Computed values

Crystal & Symmetry & Case & Theory & Remark & Result & lab value \\
\hline
orthorhombic scandium aluminum germanide (ScAlGe) & Pnma & - & DFT (r2SCAN) & - & mean interband ε2 from 800 to 2500 nm 41 & - \\
monoclinic strontium palladium gold germanide (Sr$_{2}$Pd$_{6}$AuGe) & C2/m & - & DFT (r2SCAN) & - & mean Bader charge (Sr) 1.45 e; mean Bader charge (Pd) -0.44 e; mean Bader charge (Au) -0.58 e; mean Bader charge (Ge) 0.34 e & - \\
monoclinic YSbF$_{8}$ & P2$_{1}$/m & mobile electrons & HSE06+SOC & - & Seebeck coefficient at 900 K (doping 1e+18 per cm³) -623 μV/K; Seebeck coefficient at 900 K (doping 1e+19 per cm³) -425 μV/K; Seebeck coefficient at 900 K (doping 1e+20 per cm³) -233 μV/K; Seebeck coefficient at 900 K (doping 1e+21 per cm³) -77 μV/K & - \\
B2 YIn & Pm-3m & - & DFT (PBEsol) & - & electron-phonon coupling constant λ 0.222; electrons' mean free path at 300 K 9.302 nm & - \\
cubic CsPbBr3 & Pm-3m & -4.5% uniaxial strain along [001] & DFT (PBEsol) & - & electron effective mass 0.18 m_e & - \\
monoclinic hafnium tin oxide (HfSnO$_{4}$) & P2/c & - & PBE0 & - & computed band gap 6.01 eV & - \\
triclinic C$_{2}$H$_{8}$ClN$_{5}$O & P-1 & -4.5% [001] uniaxial strain & rVV10 & doubtful: the cell isn't fully relaxed & volume 9.4 Å³/atom & unstrained C2H8ClN5O (P-1): volume = 9.67 Å³/atom (120 K, diffraction) \\
wurtzite InSb & - & - & DFT (r2SCAN) & - & density 5.575 g/cm³; mean distance to the nearest neighbour 2.836 Å; lattice constant a 4.623 Å; lattice constant c 7.613 Å; mean distance from the In site to its 4 nearest neighbours 2.839 Å & InSb (P63mc): a = 4.571, c = 7.522 Å (nanostructure, X-ray diffraction); InSb (cubic, F-43m): density = 5.775 g/cm³ (300 K) \\
fcc Al(111)/trigonal GaPO$_{4}$(10-12), lattice match 2 & - & - & r2SCAN+rVV10 & this method failed a lab check: work of separation & work of separation 1.68 J/m² & - \\
monoclinic thallium cerium uranium selenide (Tl$_{3}$CeU$_{2}$Se$_{6}$) & C2/m & - & r2SCAN+rVV10 & - & magnetic moment 0.00 μB/atom & - \\
Sr$_{0.743}$Pb$_{0.257}$Te & Fm-3m & random-alloy phase & r2SCAN+rVV10 & - & mean nearest neighbour distances (Pb–Te) 3.29 Å; mean nearest neighbour distances (Sr–Te) 3.32 Å & - \\
hexagonal Y-Co-Sn compound YCo$_{6}$Sn$_{6}$ & P6/mmm & - & DFT (r2SCAN) & - & magnetic moment 0.00 μB/atom & - \\
tetragonal Mg-Hf-Ru compound MgHf$_{3}$Ru$_{4}$ & P4/mmm & - & DFT (r2SCAN) & - & states at the Fermi level per eV per atom of its element (Hf 5d) 0.27; states at the Fermi level per eV per atom of its element (Ru 4d) 0.38 & - \\
Nb2TaRh & P4/mmm & - & PET-OMat-S (machine-learned potential) & - & lowest optical phonon at the zone centre (negative if imaginary) 107.8 cm⁻¹ & - \\
monoclinic nickel palladium silicide (Ni$_{3}$PdSi$_{4}$) & P2$_{1}$/m & - & DFT (r2SCAN) & - & reflectance (450 nm) 48 %; reflectance (550 nm) 50 %; reflectance (633 nm) 49 %; reflectance (650 nm) 49 % & - \\
C49 ZrSi$_{2}$(010)/trigonal SrSb$_{2}$O$_{6}$(10-12) & - & - & r2SCAN+rVV10 & - & shortest distance across 1.92 Å; interface dipole 0.15 eV & - \\
orthorhombic Pr$_{4}$O$_{4}$(PO$_{4}$)Cl & Pmn2$_{1}$ & - & DFT (r2SCAN) & - & powder d 0.75 pm/V; largest d with pump and harmonic polarised alike 1.16 pm/V; Miller ratio 0.039 pm/V & - \\
monoclinic Y-Au-Ga compound Y$_{3}$Au$_{4}$Ga$_{7}$ & C2/m & - & DFT (r2SCAN) & - & computed band gap 0.00 eV & - \\
In3AlSb3As & Amm2 & - & hybrid DFT (HSE06) & - & computed band gap 0.34 eV & - \\
trigonal Ba-Mg-Au-Ga compound BaMgAu$_{2}$Ga$_{2}$ & P-3m1 & - & DFT (r2SCAN) & - & states at the Fermi level 0.37 per eV per atom & - \\
triclinic magnesium molybdenum sulfide (MgMo$_{3}$S$_{4}$) & P-1 & - & r2SCAN+SOC & The undoped crystal's own electrons and holes change the coefficient by 10 μV/K or more up to 10¹⁸ per cm³ at 900 K, and the second set's often at heavier doping and lower temperature too. Those values hang on the gap, and on giving electrons and holes the same relaxation time. r2SCAN usually makes a gap too narrow. HSE06 gives these bands a gap of 1.89 eV & undoped conductivity over relaxation time (900 K) 0.0038 ×10¹⁸ per Ω m s & - \\
Rb2CuAuH6 & I4/mmm & - & DFT (r2SCAN) & - & hole mass (in the ab plane) 0.34 m_e; hole mass (along c) 2.1 m_e & - \\
tetragonal titanium telluride (TiTe) & P4/nmm & - & DFT (LDA) & - & density of states within about 0.4 eV of the Fermi level 0.815 states/eV per atom & - \\
orthorhombic rubidium strontium germanide (RbSrGe$_{2}$) & Cmcm & - & DFT (r2SCAN) & - & volume 33.4 Å³/atom & - \\
monoclinic C$_{13}$H$_{20}$O$_{2}$ & Cc & - & r2SCAN+rVV10 & - & elastic constant (C46) 2.9 GPa & - \\
tetragonal Sc-Rh-Sn compound Sc$_{3}$Rh$_{2}$Sn & P4/mmm & - & DFT (r2SCAN) & - & resistivity times mean free path along worst axis 22.8 ×10⁻¹⁶ Ω m² & - \\
Tm5Pd2In4 & Pbam & - & DFT (r2SCAN) & - & resistivity times mean free path along worst axis 46.4 ×10⁻¹⁶ Ω m² & - \\
cubic Nb-In compound Nb$_{15}$In & Pm-3m & under +4.5% shear between [001] and [110] & PBEsol+DMFT & - & largest lasting moment of a d shell in the paramagnet 0.137 μB; largest instantaneous moment of a d shell 1.748 μB; mass enhancement of the quasiparticles 1.117 & - \\
monoclinic zinc rhodium fluoride (ZnRhF$_{5}$) & C2/c & Li$_{Zn}$ & r2SCAN with HSE06 band edges & further charges may be stable & unpaired electrons (charge 0) 1; unpaired electrons (charge -1) 0.00 & - \\
monoclinic calcium cobalt niobium oxide (Ca$_{2}$CoNb$_{2}$O$_{8}$) & C2/c & - & r2SCAN+U & - & magnetic moment 0.23 μB/atom & - \\
orthorhombic LaSbS$_{2}$F$_{2}$ & Pmn2$_{1}$ & (001) in-plane biaxial strain of +0.75% & DFT (r2SCAN) & - & volume 20.0 Å³/atom & - \\
rhombohedral hafnium aluminum carbide (Hf$_{2}$AlC) & R-3m & - & DFT (r2SCAN) & - & nearest neighbours (Hf–C) 2.26 Å; nearest neighbours (Hf–Al) 3.00 Å & - \\